half-Heusler MnCoSb in F-43m / r2SCAN+rVV10 / heat of formation -0.15 eV atom⁻¹
AlPd₂Ac in Cmcm, orthorhombic / r²SCAN / magnetization M 0.00 μ_B/atom
Li2O in Fm-3m, +1.5% shear strain between [001] and [110] / GGA-PBEsol / lowest ω_opt(Γ) (< 0 if imaginary) 431.8 1/cm
AlWTiC in P6₃mc, hexagonal / r²SCAN (remark: without LO-TO splitting) / ω_max(Γ) 685 1/cm
Bi₂Ta in C2/m, monoclinic / r²SCAN / ρ_calc 13.09 g/cm3 / energy relative to the most stable decomposition products 218 meV per atom / cohesive energy Ec 3.96 eV atom⁻¹ / N(EF) 0.179 per eV per atom
SnAgBa in P6₃/mmc, hexagonal / r²SCAN / ρ_calc 6.54 g/cm3 / energy relative to the most stable decomposition products 23 meV per atom / cohesive energy Ec 3.26 eV atom⁻¹ / N(EF) 0.20 per eV per atom
KAg2SbS4 in I-42m / r²SCAN / heat of formation -0.49 eV atom⁻¹
NpThF₉ in P422, tetragonal / r²SCAN / ρ_calc 7.73 g/cm3 / energy relative to the most stable decomposition products 81 meV per atom / cohesive energy Ec 5.55 eV atom⁻¹
CsHfIO6 in P2/c / r2SCAN+rVV10 (remark: without LO-TO splitting) / ω_max(Γ) 897 1/cm
3R-In₂ZnS₄ / r2SCAN+D4 / volume 22.8 Å3/atom; vs experiment: volume 22.65 Å³/atom (diffraction)
GaBP₂ in P3m1, trigonal / GGA-PBEsol / bulk elastic modulus 112 GPa
BaAg4S3 in P1 / r2SCAN+rVV10 / heat of formation -0.69 eV atom⁻¹
Mn(OH)F in Pmn21 / a study of an altermagnet's splitting in HSE06 (with r2SCAN+U's k-mesh correction) (remark: from a coarse k-mesh) / average altermagnetic spin splitting (HSE06) 0.041 eV
NiTeO₄ in Cmmm, orthorhombic / r2SCAN+rVV10 / me* 0.43 m_0
OsErSi in P6̄2m, hexagonal / r²SCAN (remark: 4f moments left out) / magnetization M 0.00 μ_B/atom
alpha-PdCl₂, temperature: 600, doping: 21 / a constant relaxation time in r2SCAN with spin-orbit coupling / thermopower at 600 K for electron doping of 10²¹ cm⁻³ within the constant scattering time approximation -232 μV K⁻¹ / Seebeck coefficient at 600 K and a hole concentration of 10²¹ cm⁻³ in the constant relaxation time approximation 98 μV K⁻¹
Cd₂BaAs₂ in C2/m, monoclinic / PET-OMAD-S (machine-learned potential) / arithmetic mean of the Voigt and Reuss shear moduli 26.02 GPa / VRH-averaged elastic modulus E 65.90 GPa / ν_VRH 0.266 / longitudinal wave speed cL in a polycrystal 3.586 km s⁻¹ / polycrystalline transverse sound velocity 2.024 km s⁻¹ / ΘD (elastic) 224.1 K
Cu₃Li₂KN₂ in C2, monoclinic / r²SCAN / calculated band gap 0.67 eV
hexagonal close-packed Os / r²SCAN / electronic DOS in a window of about ±0.2 eV centered on the Fermi energy 0.548 states/eV per atom / average electron speed at the Fermi level 8.284 10⁵ m/s
alpha-GaN, -3% equibiaxial strain in (0001) / GGA-PBEsol / ΘD (elastic) 616.2 K; vs experiment: unstrained GaN (P63mc): Debye temperature 600 K (298 K)
rutile FeF₂ / r2SCAN+U / magnetization M 0.00 μ_B/atom; vs experiment: FeF2 (amorphous): saturation moment per atom 1.3 μB (film, approximate; saturated at high field, below 21 K, magnetization)
W4FeCoB4 in P4/m / r²SCAN / magnetization μ_0M (r2SCAN) 0.00 T
WMnLaSrO₆ in I4̄, tetragonal / r2SCAN+U / heat of formation -2.84 eV atom⁻¹
Tc₂HfPa in Fm3̄m, cubic / r²SCAN / ρ_calc 13.43 g/cm3 / cohesive energy Ec 6.70 eV atom⁻¹ / N(EF) 0.63 per eV per atom